crystal; symmetry; functional; result; experiment
IrPt4Al5; P4/mmm; PBEsol; volume 14.1 Å³ per atom; -
2H-silver aluminum oxide; -; r2SCAN; theoretical band gap 1.91 eV; AgAlO2 (Pna21): band gap = 2.95 eV (powder)
NaZrVO5; C2/c; HSE06; "theoretical least direct gap 4.08 eV; theoretical band gap with spin-orbit coupling 4.07 eV"; -
C14H16Cl2N4O4; C2/c; r2SCAN+rVV10; volume 9.7 Å³ per atom; -